Formula; Symmetry; Case; Theory; V/N [Å³ per atom]; experiment
monoclinic Fe2RaSe3; Pm; -; r2SCAN+rVV10; 25; -
hexagonal V2TaC; P63/mmc; -; DFT-r2SCAN; 13; -
Pb2YSbO6; Fm-3m; -; DFT-r2SCAN; 14; Pb2YSbO6 (C2/c): volume = 14.33 Å³/atom (300 K, diffraction)
Cd2SSe; I41/amd; -; optB88-vdW; 23; -
trigonal Zn6Hg2S7Se; P3m1; -; DFT-PBEsol; 21; -
monoclinic Cs6Br2ClF3; C2/m; -; r2SCAN+rVV10; 34; -
triclinic YLaO4; P1; biaxial ε∥ = +1.5%, (010) plane; PET-OMAD-S+D3(BJ) (machine-learned potential); 14; -
orthorhombic AgLiS; Cmme; -; DFT-r2SCAN; 19; -
monoclinic ZrAg2Te3; C2/m; -; r2SCAN+rVV10; 28; -
rhombohedral InPdPt2Mg4; R-3m; -; HISS; 17; -
Mn2RhPt; I4/mmm; -; DFT-r2SCAN; 14; -
monoclinic ZrSe3; P21/m; -; HSE06+D3; 22; volume = 23.89 Å³/atom (diffraction)
NiPt3Se8; R-3m; -; r2SCAN+rVV10; 22; -
tetragonal Be4HgTe5; I-4; -; r2SCAN+rVV10; 24; -
rhombohedral Ni2O3H2; R-3m; -; HSE06+D3; 8; -
rhombohedral Al2In3AsSb4; R3m; biaxial ε∥ = -1%, (10-10) plane; SevenNet-0 (machine-learned potential); 32; -